compound  symmetry  system  theory  remark  result  experimental value
TiO2(101) (P42/mnm) covered by B6O(10-11), fit 2  -  -  r2SCAN+rVV10  -  separation work 3.54 J m-2; d_min (film–substrate) 1.44 Å; dipole potential step across the interface 0.836 eV  -
Nd2Co(SO4)2(TeO3)2  P-1, No. 2  -  r2SCAN+U  -  minimum sulfur–oxygen bond distance d_min 1.47 Å; minimum tellurium–oxygen bond distance d_min 1.88 Å; minimum cobalt–oxygen bond distance d_min 2.07 Å; minimum neodymium–oxygen bond distance d_min 2.38 Å  -
TaCrMn4  F-43m, No. 216  -  DFT-r2SCAN  -  absolute value of the nuclear quadrupole coupling constant of chromium 2.02 MHz; highest nuclear quadrupole resonance frequency of chromium 1.01 MHz; main component V_zz of the EFG tensor at Mn -2.26 ×10²¹ V/m²; electric field gradient asymmetry η at the manganese nucleus 0.70; absolute value of the nuclear quadrupole coupling constant of manganese 18.0 MHz; highest nuclear quadrupole resonance frequency of manganese 5.01 MHz  -
Ag2CoSiTe4  I-42m, No. 121  +2.4% (001) biaxial strain  DFT-HSE06  -  net magnetization 0.37 μB/atom  -
AgBiMo2O8  I-4  holes  HSE06 with spin–orbit coupling  The holes are so heavy that they may hop rather than move in bands, which the calculation assumes  300 K Seebeck coefficient when doped to 1e+18 carriers per cubic centimeter 768 μV K⁻¹; 300 K Seebeck coefficient when doped to 1e+19 carriers per cubic centimeter 570 μV K⁻¹; 300 K Seebeck coefficient when doped to 1e+20 carriers per cubic centimeter 372 μV K⁻¹; 300 K Seebeck coefficient when doped to 1e+21 carriers per cubic centimeter 173 μV K⁻¹  -
ferroelectric KDP (KH2PO4)  -  -  DFT-r2SCAN  -  absolute value of the nuclear quadrupole coupling constant of hydrogen 0.130 MHz; highest nuclear quadrupole resonance frequency of hydrogen 0.102 MHz; main component V_zz of the EFG tensor at P -4.00 ×10²¹ V/m²; electric field gradient asymmetry η at the phosphorus nucleus 0.53  -
FeNi12Ge3  P4/mmm, No. 123  -  r2SCAN with spin–orbit coupling  -  spin contribution to the magnetization 0.43 T  -
SrZr3N4  P63/mmc, No. 194  -  DFT-r2SCAN  -  mean atomic volume 13.2 Å^3/atom  -
rock-salt MgTe  -  spin-unpolarized  DFT-r2SCAN  -  calculated minimum vertical gap between the valence and conduction bands 2.85 eV  MgTe (F-43m): band gap = 3.5 eV (quoted in the Experimental column of Table 1)
(010)-oriented TlNO3-III surface  Pnma, No. 62  a half-occupied layer of Tl termination above O, N2O4, O, 2 Tl and O, from the bulk band edges  DFT-HSE06  -  surface ionisation energy 6.89 eV  -
Ni3Pt4Cu  Pmma, No. 51  -  DFT-r2SCAN  -  density of states at the Fermi level with spin-orbit coupling 0.89 per eV per atom; atomisation energy per atom including spin-orbit effects 4.87 eV/atom  -
NASICON-type NaTi2(AsO4)3  -  -  DFT-r2SCAN  -  ΔE(VB1–VB2) 0.05 eV  -
BeZnSn2N4  I-4  -  DFT-PBEsol  -  bulk modulus B 156 GPa  -
Sr6Sn2NSe  Fm-3m, No. 225  -  r2SCAN+rVV10  -  Bader partial charge averaged over Sr sites 1.35 e; Bader partial charge averaged over Sn sites -2.23 e; Bader partial charge averaged over N sites -2.04 e; Bader partial charge averaged over Se sites -1.57 e  -
CsCrF4  P-62m, No. 189  -  r2SCAN+U  -  Weiss constant θ -77 K  Curie-Weiss temperature = -145 K (polycrystal, fit above 250 K, SQUID magnetometry)
Ti3NbCu2  P4/mmm, No. 123  -  DFT (LDA)  -  formation enthalpy -0.02 eV/atom  -